First-principles data

With r2SCAN meta-GGA, we obtain for tetragonal SrSnP (space group P4/nmm) a dimensionless electron–phonon coupling (EPC) strength λ of 0.59, a relative contribution of the three lowest phonon branches to λ of 55 %, a superconducting Tc of 1.3 K, an anisotropic Tc of 1.7 K, a McMillan Tc of 1.5 K and an Allen–Dynes Tc of 1.5 K. When it is measured, the electron–phonon coupling constant is 0.55 (tetragonal CaGaN type, single crystal, by McMillan's formula, heat capacity with inverted McMillan formula) and the superconducting temperature is 2.3 K (by heat capacity, on a single crystal).

With PBEsol+SOC, we obtain for rhombohedral tetratin triphosphide (space group R-3m) a dimensionless electron–phonon coupling (EPC) strength λ of 0.43, a relative contribution of the three lowest phonon branches to λ of 11 %, a superconducting Tc of 0.48 K, an anisotropic Tc of 0.49 K, a McMillan Tc of 0.58 K and an Allen–Dynes Tc of 0.59 K.

Calculations on eta-AuSn4 (space group Ccce) with r2SCAN meta-GGA yield a dimensionless electron–phonon coupling (EPC) strength λ of 0.84, a relative contribution of the three lowest phonon branches to λ of 24 %, a superconducting Tc of 3.2 K, an anisotropic Tc of 3.2 K, a McMillan Tc of 3.4 K and an Allen–Dynes Tc of 3.6 K. In experiments on AuSn4 (orthorhombic, Aea2), the superconducting temperature is 2.38 K.

With PBEsol+SOC, we obtain for rhombohedral Rh3Te8 (space group R-3) a dimensionless electron–phonon coupling (EPC) strength λ of 0.40, a relative contribution of the three lowest phonon branches to λ of 15 %, a superconducting Tc of 0.22 K, an anisotropic Tc of 0.51 K, a McMillan Tc of 0.25 K and an Allen–Dynes Tc of 0.26 K.

Calculations on orthorhombic NdNiC2 (space group Amm2) with r2SCAN meta-GGA yield a dimensionless electron–phonon coupling (EPC) strength λ of 0.62, a relative contribution of the three lowest phonon branches to λ of 34 %, a SC transition temperature with 4f magnetism ignored of 5.3 K, an anisotropic superconducting Tc neglecting 4f magnetic moments of 6.0 K, a McMillan estimate of Tc with the 4f electrons treated as non-magnetic of 6.2 K and an Allen-Dynes superconducting critical temperature in the absence of 4f moments of 6.4 K.

With DFT (PBEsol), we obtain for FeCo3 (space group Fm-3m) an electron-phonon coupling strength in the minority spin channel of 1.46 and a spin-resolved λtr for the minority channel of 1.46.

With r2SCAN meta-GGA, we obtain for monoclinic Mo8P5 (space group Pm) a dimensionless electron–phonon coupling (EPC) strength λ of 0.60, a relative contribution of the three lowest phonon branches to λ of 30 %, a superconducting Tc of 3.0 K, an anisotropic Tc of 3.7 K, a McMillan Tc of 3.4 K and an Allen–Dynes Tc of 3.5 K. Measurements on it find a superconducting temperature of 5.8 K.

With r2SCAN meta-GGA, we obtain for hexagonal Ca6RhAg2 (space group P-62m) a dimensionless electron–phonon coupling (EPC) strength λ of 0.15, a relative contribution of the three lowest phonon branches to λ of 33 %, a superconducting Tc of 0.00 K, an anisotropic Tc of 0.00 K, a Sommerfeld constant γ including the electron-phonon factor (1 + λ) of 10 mJ/(K² mol of formula units) and a total density of states at EF (spin up + spin down) of 0.43 per eV per atom.

With r2SCAN meta-GGA, we obtain for tetragonal Pd4Au3In (space group I4/mmm) a dimensionless electron–phonon coupling (EPC) strength λ of 0.08, a relative contribution of the three lowest phonon branches to λ of 25 %, a superconducting Tc of 0.00 K, an anisotropic Tc of 0.00 K, a Sommerfeld constant γ including the electron-phonon factor (1 + λ) of 3.6 mJ/(K² mol of formula units) and a total density of states at EF (spin up + spin down) of 0.18 per eV per atom.

With r2SCAN meta-GGA, we obtain for hexagonal CoGa2Al6 (space group P-62m) a dimensionless electron–phonon coupling (EPC) strength λ of 0.76, a relative contribution of the three lowest phonon branches to λ of 65 %, a superconducting Tc of 3.3 K, an anisotropic Tc of 4.7 K, a McMillan Tc of 3.8 K and an Allen–Dynes Tc of 4.0 K.